Computed values

Calculations on InGaS2 (space group Cm) with PBEsol on HSE06 bands with spin–orbit coupling yield an electron mobility averaged over all directions at 300 K of 166.2 cm2/V·s.

Calculations on GaAlBAs3 (space group P3m1, No. 156) (-1.5% (0001) biaxial strain) with PBEsol on HSE06 bands with spin–orbit coupling yield an electron mobility averaged over all directions at 300 K of 1385 cm2/V·s, an average electron mobility in the strained plane at 300 K of 1859 cm2/V·s, an out-of-plane electron mobility at 300 K under in-plane strain of 436.6 cm2/V·s, a hole mobility at 300 K averaged over x, y and z of 937.0 cm2/V·s, an average hole mobility in the strained plane at 300 K of 1250 cm2/V·s and a hole mobility μh normal to the plane of strain at 300 K of 311.6 cm2/V·s.

With PBEsol on HSE06 bands with spin–orbit coupling, we obtain for GeSi2 (space group P-3m1) (+1% biaxial strain in the (0001) plane) (remark: doubtful) an electron mobility averaged over all directions at 300 K of 1100 cm2/V·s, an average electron mobility in the strained plane at 300 K of 1179 cm2/V·s, an out-of-plane electron mobility at 300 K under in-plane strain of 943.8 cm2/V·s, a hole mobility at 300 K averaged over x, y and z of 2063 cm2/V·s, an average hole mobility in the strained plane at 300 K of 853.2 cm2/V·s and a hole mobility μh normal to the plane of strain at 300 K of 4483 cm2/V·s.

With PBEsol on HSE06 bands with spin–orbit coupling, we obtain for GaAlAs2 (space group P3m1) (+1.5% biaxial strain in the (0001) plane) an electron mobility averaged over all directions at 300 K of 3594 cm2/V·s, an average electron mobility in the strained plane at 300 K of 4175 cm2/V·s, an out-of-plane electron mobility at 300 K under in-plane strain of 2432 cm2/V·s, a hole mobility at 300 K averaged over x, y and z of 225.4 cm2/V·s and an average hole mobility in the strained plane at 300 K of 243.4 cm2/V·s.

With PBEsol on HSE06 bands with spin–orbit coupling, we obtain for c-boron monophosphide (uniaxial [110] strain of +2%) an electron mobility averaged over all directions at 300 K of 1143 cm2/V·s, an electron mobility along the stress direction at 300 K of 2074 cm2/V·s, an electron mobility μe at 300 K averaged over directions normal to the stress axis of 677.1 cm2/V·s, a hole mobility at 300 K averaged over x, y and z of 2454 cm2/V·s, a μp (∥ stress, 300 K) of 2804 cm2/V·s and a mean transverse hole mobility μh (⊥ loading axis, T = 300 K) of 2279 cm2/V·s. Experimentally, BP (F-43m) has a hole mobility of 500 cm²/(V s) (1e+18 carriers per cm³, 295 K). Experimentally, unstrained BP (zincblende, F-43m) has an electron mobility of 120 cm²/(V s) (300 K, drift mobility).

With PBEsol on HSE06 bands with spin–orbit coupling, we obtain for CsMgAgTe2 (space group I-4m2, No. 119) an electron mobility averaged over all directions at 300 K of 201.7 cm2/V·s, an electron mobility in the ab plane at 300 K of 207.7 cm2/V·s and a mobility of electrons parallel to the c axis at T = 300 K of 189.5 cm2/V·s.

Calculations on ordered Sc0.5In0.25Al0.25N (space group C2/m, No. 12) with PBEsol on HSE06 bands with spin–orbit coupling yield an electron mobility averaged over all directions at 300 K of 144.7 cm2/V·s and a hole mobility at 300 K averaged over x, y and z of 83.77 cm2/V·s.

With PBEsol on HSE06 bands with spin–orbit coupling, we obtain for B2NP (space group P-4m2, No. 115) an electron mobility averaged over all directions at 300 K of 680.7 cm2/V·s, an electron mobility in the ab plane at 300 K of 837.4 cm2/V·s, a mobility of electrons parallel to the c axis at T = 300 K of 367.4 cm2/V·s, a hole mobility at 300 K averaged over x, y and z of 477.2 cm2/V·s, a basal-plane μp at 300 K of 485.0 cm2/V·s and a hole mobility along the c axis at 300 K of 461.6 cm2/V·s.